DFT results

BeAg2GeS4 (I-42m); DFT-HSE06 (remark: doubtful: it includes the strain energy of another functional's geometry); E_f: -0.47 eV atom⁻¹
SrPd2Zn3 (Cmcm); DFT-r2SCAN; E_f: -0.54 eV atom⁻¹
Lu2ZnS4 (Pnma); DFT-r2SCAN; E_f: -1.93 eV atom⁻¹
LaPt3B (P4mm); SCAN (remark: doubtful: it includes the strain energy of another functional's geometry); E_f: -1.05 eV atom⁻¹
In3Ga4SbAs6 (Cm); AM05 (remark: doubtful: it includes the strain energy of another functional's geometry); E_f: -0.23 eV atom⁻¹
Ta2VPt3 (Pmma); DFT-r2SCAN; E_f: -0.69 eV atom⁻¹
Ni2Au2In (P4/mbm); DFT-r2SCAN; E_f: 0.00 eV atom⁻¹
ZrPdCu (I4mm); DFT-r2SCAN; E_f: -0.51 eV atom⁻¹
TaFe4Ag (F-43m); DFT-r2SCAN; E_f: 0.12 eV atom⁻¹
Y2AuPb (P21/m); AM05 (remark: doubtful: it includes the strain energy of another functional's geometry); E_f: -0.68 eV atom⁻¹
tetragonal CaWO4; r2SCAN, corrected for spin-orbit coupling; E_f: -2.87 eV atom⁻¹; vs lab value: formation enthalpy = -1645 kJ/mol (298 K, Barin's thermochemical tables)
Bi4O7 (P-1); DFT-PBEsol; E_f: -1.21 eV atom⁻¹
VNb (Pmm2); PET-OMat-S (machine-learned potential); E_f: 0.07 eV atom⁻¹
In3Ga3AlSb7 (R3m); PET-MAD-S 1.6 (machine-learned potential); E_f: -0.22 eV atom⁻¹
CsZn2TlSb2 (P-3m1); r2SCAN+rVV10; E_f: -0.27 eV atom⁻¹
MgZn4Se5 (R3m); DFT-PBEsol; E_f: -0.77 eV atom⁻¹